Simulation summary

compound  symmetry  case  theory  remark  result  experiment
LaScBi2O6  R3  Cd-on-Bi substitution (Cd(Bi)) (site 2 of 2), on 1 of 6 sublattice sites  DFT (PBEsol)  -  net spin magnetisation per cell 1 μB; largest single-site spin moment (m_max) 0.176 μB  -
Rb2TiPoS2  Cmcm  -  r²SCAN+rVV10 shifted to the HSE06 gap  -  theoretical absorption threshold measured from the band-gap energy 0.56 eV; direct optical absorption onset E_onset at 10 μm⁻¹ 2.10 eV; theoretical maximum power conversion efficiency of a 0.5 μm thick solar cell from direct absorption 18.0 %  -
Sr5VN5  Pbcm  -  r2SCAN meta-GGA  -  mean Bader basin volume V_Bader of Sr 18.6 Å³; mean Bader basin volume V_Bader of V 8.4 Å³; mean Bader basin volume V_Bader of N 19.6 Å³  -
SrMgRh  I4/mmm  -  r2SCAN meta-GGA  -  ⟨q_Bader⟩(Sr) 1.21 e; ⟨q_Bader⟩(Mg) 1.39 e; ⟨q_Bader⟩(Rh) -2.61 e  -
CsAlO2 (cesium aluminate)  Fd-3m  -  DFT (PBEsol)  -  mass density 4.77 g/cm3  -
Ni2AuZn  P4/mmm  P = 7.5 GPa  HISS  doubtful: the cell isn't fully relaxed  average volume per atom 13.2 Å3/atom  -
RaAg2O4  I41/a  -  r²SCAN shifted to the HSE06 gap  -  static refractive index n(0) 2.49; high-frequency dielectric constant 6.22; n(589 nm) 2.78; optical anisotropy Δn in the long-wavelength limit 0.399; birefringence at a wavelength of 589 nm 0.528; direct optical absorption onset E_onset at 1 μm⁻¹ 2.45 eV  -
BaSr2Zn6  P6/mmm  -  r2SCAN meta-GGA  -  density of states at the Fermi level 0.74 per eV per atom  -
Ge3SeS2  P2_1/m  S vacancy (V(S)), 2e site (0.73, 0.25, 0.95)  DD-RSH-CAM  further charges may be stable  (2+/1−) defect level above the top of the valence band 0.50 eV; (2+/1−) defect level below the bottom of the conduction band 0.35 eV; (1−/2−) defect level above the top of the valence band 0.64 eV; (1−/2−) defect level below the bottom of the conduction band 0.21 eV  -
Ca2Rh3PtSi4  P-4m2  -  r2SCAN meta-GGA  -  absorptive part of the interband relative permittivity at 0.5 eV 88; absorptive part of the interband relative permittivity at 0.75 eV 66; absorptive part of the interband relative permittivity at 1 eV 42; absorptive part of the interband relative permittivity at 1.25 eV 31; absorptive part of the interband relative permittivity at 1.5 eV 21; absorptive part of the interband relative permittivity at 2 eV 9.7  -
InAl3N4  Cm  -  r²SCANh, of the electrons alone, at long wavelengths  -  refractive index anisotropy (Δn) 0.062; optical refractive index 2.152  -
Sc2MnCuSi4  Amm2  -  r2SCAN meta-GGA  -  length of lattice vector a 6.175 Å; lattice parameter b 3.924 Å; c 9.512 Å; mass density 4.622 g/cm3; average distance from each atom to its closest neighbor 2.467 Å; d_min(Si–first shell) 2.353 Å  -
Bi2SnSe4  R-3m  -  r²SCAN+rVV10  -  energy above the hull (EAH) 10 meV/atom; cohesive energy (E_coh) 3.21 eV per atom; mass density 7.11 g/cm3; formation energy with SOC -0.367 eV per atom  -
Si (silicon)  C2/m  (010) plane strained biaxially by +2.4%  DFT (PBEsol)  -  effective mass of electrons 0.27 m0  unstrained Si (phase not stated): electron mass = 0.19 m_e (light electrons (smaller of two masses))
amorphous Al0.6Pr0.4O1.5 on 4H-SiC  -  -  r²SCAN with hybrid band edges  a learned potential made the glass; 4f levels left out  valence band offset (VBO, hole barrier) 2.334 eV  -
SrIn2Se4  Cccm  -  r²SCAN+rVV10  -  average volume per atom 29.0 Å3/atom  -
ZnCu7  Fm-3m  -  PET-OMat-S (machine-learned potential)  -  isotropic aggregate VP 4.693 km s⁻¹; vt (polycrystal) 2.241 km s⁻¹; Debye temperature from elastic constants 327.2 K  -
Zr5Si2Bi2 (100)  Cmce  -  the study of adsorption in BEEF-vdW (on RPBE's structures)  -  BEEF-vdW error estimate for E_ads(H) 0.12 eV  -
(ClF2)(AsF6) (difluorochloronium hexafluoroarsenate)  C2/c  -  r²SCAN+rVV10  -  magnitude of CQ(Cl) 150 MHz; maximum chlorine nuclear quadrupole resonance (NQR) frequency 75.9 MHz  -
Y6CoRh5  Cmmm  -  r2SCAN meta-GGA  -  magnetization 0.027 T; Fermi-level spin polarization 14 %  -
Hf3N4 (hafnium(IV) nitride)  C2/m  -  r²SCAN + spin-orbit coupling  -  VB spin splitting 0.00 meV; spin-splitting parameter α of the valence band 0.00 eV Å; conduction-band spin splitting 0.00 meV; CB spin-splitting coefficient α 0.00 eV Å  -
NaMgSbS3  P21/m  -  r²SCAN+rVV10  -  energy separation between the two highest valence bands 0.31 eV  -
YWN3  C2/c  -  r2SCAN meta-GGA  -  valence-band Fröhlich constant 1.54; hole-polaron binding energy Eb 100 meV; m_pol (holes) 1.5 m0; effective longitudinal optical phonon frequency 65 meV  -
PuRh3  Pm-3m  -  DFT (PBEsol)  -  average volume per atom 15.2 Å3/atom  volume = 16.11 Å³/atom (diffraction)